Table 9. Ionization energy of some elements
Element	IE (kJ/mol)
potassium	419
hydrogen	1312